Simulation summary

r2SCAN gives Sr2Pd3In [R-3m, #166] a mean Bader charge on strontium atoms of 1.30 e, a mean Bader charge on palladium atoms of -0.85 e and a mean Bader charge on indium atoms of -0.04 e.
r2SCAN predicts that Zr3Rh2Au3 [P-62m, #189] has a formation energy of -0.7 eV per atom.
r2SCAN predicts that Cs2YbCl4 [I4/mmm] (at 4.5 GPa) has a softest optical mode frequency at q = 0 (negative if unstable) of 47.29 cm^-1.
r²SCAN with HSE06 band edges predicts that an As-on-P substitution in β-RuP4 (2i site at (0.18, 0.16, 0.78), under the growth conditions most favorable for the defect) has a defect formation energy at the valence band maximum (q = 0) of 0.29 eV and a defect formation energy at the valence band maximum (q = -2) of 5.00 eV.
r2SCAN gives Nb3V2W3 [Immm, #71] a DOS(EF) (with SOC) of 0.84 per eV per atom and a SOC-corrected cohesive energy of 6.39 eV per atom.
r²SCAN+D4 predicts that orthorhombic Cu2CdGeS4 has an a of 7.667 Å, a b of 6.506 Å and a cell parameter along the c axis of 6.269 Å. Measurements on it find a = 7.705 Å (powder X-ray diffraction, on the paper's own axes).
r²SCAN+D3(BJ)-ATM gives a two-dimensional crystal of HfZrS2Te2 [P2/m, #10] (thickness of 3 layers) a cleaving energy of 0.3 J/m2.
r2SCAN predicts that Hf2SnP [R3m, #160] has an abs. cross section per particle volume (small sphere in water, 400–700 nm) of 13 μm²/μm³ and an abs. cross section per particle volume (small sphere in water, 700–1350 nm) of 6.5 μm²/μm³.
an estimate of Ce³⁺'s light (r²SCAN+U ΔSCF and a learned potential's force constants, scaled to measurement) gives BaGe(PO4)2 [P-3, #147] an est. Ce(III) 5d-to-4f transition energy in emission of 4.14 eV.
HSE06 + spin-orbit coupling predicts that an Al0.4375Ga0.5625P0.3125Sb0.6875/MgSe heterostructure, (110) orientation, at the in-plane lattice constant of InP has a ΔEv (first layer relative to the second layer) of 2.381 eV, a calculated band gap of the first layer of 1.221 eV and a calculated band gap of the second layer of 3.533 eV.
r2SCAN gives SrLa2Ag6 [P6/mmm, #191] a near-Fermi-level density of states (DOS, window half-width ≈ 0.4 eV) of 0.634 states/eV per atom.
r2SCAN gives Pd3AuP8 [R-3, #148] an Im ε_inter at ħω = 3 eV of 23 and an Im ε_inter at ħω = 5 eV of 6.8.
r2SCAN predicts that monoclinic PdBi2 has a Drude plasma energy of 4.8 eV, an rms Fermi velocity √⟨v_F²⟩ of 0.79 ×10⁶ m/s, a density of states at the Fermi level for both spins of 0.37 per eV per atom, an electron–phonon coupling constant λ of 0.57, a transport e-ph coupling strength (λtr) of 0.58 and a phonon energy at which the cumulative transport electron-phonon coupling reaches half its total of 7.4 meV. Measurements on PdBi2 (C2/m) find an electron–phonon coupling constant of 0.54 (alpha, monoclinic centrosymmetric, single crystal, by McMillan's formula, heat capacity with McMillan analysis).
r2SCAN predicts that YAuGa2 [Cmcm, #63] has a B0 of 100 GPa.
r²SCAN+rVV10 gives a-Si-Ge-Se-S (29 at.% Ge, 22 at.% Se and 19 at.% S, balance Si) (remark: a learned potential made the glass) a density of 3.52 g/cm³.
HSE06 + spin-orbit coupling predicts that electrons in Ca3Rh(CN)3 [P63/m] has a max. power factor/τ (T = 300 K) of 4.0 ×10¹⁰ W/(m K² s), a max. power factor/τ (T = 600 K) of 11 ×10¹⁰ W/(m K² s) and a max. power factor/τ (T = 900 K) of 20 ×10¹⁰ W/(m K² s).